Computed values

CuRhS2 (space group R-3m, rhombohedral) by r2SCAN => B/G 3.79, longitudinal wave velocity 5.30 km/s, speed of sound (transverse waves) 2.34 km/s, average sound speed v_avg 2.65 km/s, Debye characteristic temperature 300 K, κ_min 0.80 W/mK
La2Au3Ge5 (space group Ibam, orthorhombic) by r2SCAN => Vzz(La) -2.00 ×10²¹ V/m², La quadrupolar coupling constant CQ (absolute value) 9.96 MHz, highest nuclear quadrupole resonance frequency of lanthanum 2.13 MHz
V3GeC (space group Cmcm, orthorhombic) by r2SCAN => mass per unit volume 6.63 g cm⁻³, E_hull (compound itself excluded from the hull) -3 meV/atom, E_coh per atom 5.64 eV atom⁻¹, Fermi-level density of states 0.55 per eV per atom
Y4PtTe2S (space group P2/m) by r2SCAN+rVV10 => elastic stiffness constant C11 115 GPa, elastic stiffness constant C12 41.0 GPa, elastic stiffness constant C13 46.2 GPa, elastic stiffness constant C22 124 GPa, elastic stiffness constant C23 51.4 GPa, elastic stiffness constant C33 111 GPa
MgPt9Al2 (space group P4/mmm) by r2SCAN => unscreened free-electron (Drude) plasma energy 5.03 eV, minimum Drude plasma frequency over polarization directions 4.59 eV, position of the lowest plasmon resonance 20.17 eV, solar energy absorption of an opaque layer 38 %, luminous transmittance of a 10 nm thick film 12 %, width of the hyperbolic region 0.00 eV
MnPd6Pt (space group Fm-3m, cubic) by r2SCAN => mean Mn Bader volume 10.8 Å3, mean Pd Bader volume 15.3 Å3, mean Pt Bader volume 16.9 Å3
In7Ga5 (space group Pmm2, orthorhombic) by r2SCAN => indium 5s occupation number per atom 1.2, In 5s-band center vs. EF (occupied states) -4.55 eV, indium 5p occupation number per atom 1.7, In 5p-band center vs. EF (occupied states) -3.95 eV, gallium 4s occupation number per atom 1.3, Ga 4s-band center vs. EF (occupied states) -5.09 eV
In3Al2P5 (space group R-3m, rhombohedral) by r2SCAN => formation energy -0.18 eV atom⁻¹
hexagonal FeGe (space group P6/mmm) by PBEsol+SOC => density of states N(E) averaged over approximately EF ± 0.2 eV 0.834 states/eV per atom, max. atomic spin moment ms 1.466 Bohr magnetons, maximum absolute site-resolved orbital moment m_orb 0.046 Bohr magnetons [expt.: ordered moment = 1.7 μB (for Fe, roughly)]
Y2Mo3Si4 (space group P21/c, monoclinic), Y 3d core level, reference: yttrium, in space group 194 by r2SCAN => core-electron binding energy (CEBE) measured from the Fermi level 155.31 eV, shift in binding energy -0.49 eV, initial-state contribution to the core-level shift -0.98 eV, screening correction to the initial-state core-level shift 0.48 eV
Mg2Pt4AlSi3 (space group P-4m2, tetragonal), point defect Pt_Si^0 (8-fold site), 40-atom cell by SCAN+rVV10 => density of states N(E) averaged over approximately EF ± 0.4 eV 0.326 states/eV per atom
TiV3O9 (space group Cc) by r2SCAN+U => elastic stiffness constant C11 67.3 GPa, elastic stiffness constant C12 27.9 GPa, elastic stiffness constant C13 11.3 GPa, elastic stiffness constant C22 93.9 GPa, elastic stiffness constant C23 36.9 GPa, elastic stiffness constant C33 74.2 GPa
gadolinium trihydride (space group P63/mmc, hexagonal) by r2SCAN => formation energy relative to the convex hull 6 meV/atom, E_coh per atom 3.42 eV atom⁻¹, mass per unit volume 6.63 g cm⁻³ [expt.: GdH3 (P-3c1): density = 6.57 g/cm³]
Sc3RhGa3Sn2 (space group P-62m) by r2SCAN => ρλ along the worst axis 30.6 ×10⁻¹⁶ Ω m²
YIn3Br6 (space group P21/c, monoclinic) by r2SCAN+rVV10 => conduction-band effective mass at 11° from the c axis 0.57 mₑ, mn* at 11° to the bc-plane normal 2.3 mₑ, me*[010] 5.8 mₑ
TlPuCl5 (space group C2/c, monoclinic) by r2SCAN+U => Vzz(Tl) -3.75 ×10²¹ V/m², Tl quadrupolar asymmetry parameter ηQ 0.44